First-principles data

DFT-r2SCAN gives KBiOCl₂ in Cmcm a cell volume per atom of 41 Å³ per atom.

r2SCAN+rVV10 gives delafossite silver ferrite in R3̄m a cell volume per atom of 12 Å³ per atom. When it is measured, the volume is 12.39 Å³/atom (diffraction).

DFT-r2SCAN predicts that Rb₃WO₃F₃ in R3 has a cell volume per atom of 19 Å³ per atom.

MACE-MPA-0 (machine-learned potential) predicts that CoPt₂RuSi₄ in Pm has a cell volume per atom of 14 Å³ per atom.

DFT-r2SCAN gives RaUN₂ in R3̄m a cell volume per atom of 19 Å³ per atom.

DFT-PBE gives zinc-blende AlAs in F-43m a cell volume per atom of 24 Å³ per atom. Experiment gives AlAs (F-43m) a volume of 22.67 Å³/atom (diffraction).

DFT-PBE predicts that Ca2AuC2 in C2/m has a cell volume per atom of 20 Å³ per atom.

DFT-PBEsol predicts that Rh₄AlZn₃ in Im3̄m has a cell volume per atom of 13 Å³ per atom.

DFT-PBEsol gives zinc-blende mercury telluride (uniaxial strain ∥ [001]: +2.4%) a cell volume per atom of 35 Å³ per atom. Experiment gives unstrained HgTe (F-43m) a volume of 34.01 Å³/atom (diffraction).

rSCAN gives YGa₂ in P6/mmm a cell volume per atom of 21 Å³ per atom. In experiments on it, the volume is 21.10 Å³/atom (diffraction).

r2SCAN+rVV10 predicts that Ba2IrPtGa2 in P4mm has a cell volume per atom of 25 Å³ per atom.

r2SCAN+rVV10 gives KHTeOF₄ in P2₁ a cell volume per atom of 15 Å³ per atom.

DFT-PBE gives MoCu in P4/mmm a cell volume per atom of 14 Å³ per atom.

SevenNet-0 (machine-learned potential) predicts that alpha-NiS in P63/mmc (at 10 GPa) (remark: doubtful: it relaxed to a cell whose proportions differ from the given one's by over 8%) has a cell volume per atom of 12 Å³ per atom. Measurements on NiS (P63/mmc) at ambient pressure find a volume of 13.60 Å³/atom (diffraction).

DFT-r2SCAN gives LiIr in Pm3̄m a cell volume per atom of 12 Å³ per atom. Measurements on LiIr (P-6m2) find a volume of 13.36 Å³/atom (diffraction).

r2SCAN+rVV10 predicts that Rb₂Hf₃O₇ in P2/m has a cell volume per atom of 17 Å³ per atom.

DFT-PBEsol predicts that niobium dicarbide (NbC₂) in P6/mmm has a cell volume per atom of 9 Å³ per atom.

DFT (LDA) gives rock-salt MgSe in Fm-3m a cell volume per atom of 20 Å³ per atom.

DFT (LDA) predicts that gamma-titanium aluminide in P4/mmm has a cell volume per atom of 15 Å³ per atom.

DFT-r2SCAN gives CaIn₃ in P6₃/mmc (spin-unpolarized) a cell volume per atom of 26 Å³ per atom.

r2SCAN+rVV10 gives SrPtZn in Pnma a cell volume per atom of 21 Å³ per atom.

r2SCAN+rVV10 predicts that PtSi₂P₂ in Cc has a cell volume per atom of 17 Å³ per atom.

DFT-PBE predicts that MgCoGa2 in P21/c has a cell volume per atom of 15 Å³ per atom.

MACE-MPA-0 (machine-learned potential) gives orthorhombic osmium diboride in Pmmn (under biaxial strain of +2.4% in the (010) plane) a cell volume per atom of 9 Å³ per atom. As measured, unstrained OsB2 (Pmmn) has a volume of 9.14 Å³/atom (diffraction).

DFT-r2SCAN gives RuP3 in P-1 a cell volume per atom of 15 Å³ per atom.

DFT-r2SCAN gives ScRh2Si in Fm-3m a cell volume per atom of 14 Å³ per atom.

DFT-PBEsol gives NbCo₂Al in P4/mmm a cell volume per atom of 12 Å³ per atom.

DFT-r2SCAN predicts that Rh₂Pd₂Be₃Al in P4/mmm has a cell volume per atom of 12 Å³ per atom.

DFT-PBE gives Na₃ScBr₆ in P2₁/c a cell volume per atom of 29 Å³ per atom. When Na3ScBr6 (P-31c) is measured, the volume is 29.78 Å³/atom (diffraction).

DFT-r2SCAN predicts that Zn₂B₂O₅ in C2/c has a cell volume per atom of 11 Å³ per atom.

r2SCAN+rVV10 predicts that KAs4O6F in C2/m has a cell volume per atom of 16 Å³ per atom.

DFT-PBE predicts that quartz (silica) in P3₁21 (under biaxial strain of -0.5% in the (0001) plane) has a cell volume per atom of 13 Å³ per atom. Experimentally, unstrained SiO2 (P3221) has a volume of 12.56 Å³/atom (298 K, diffraction).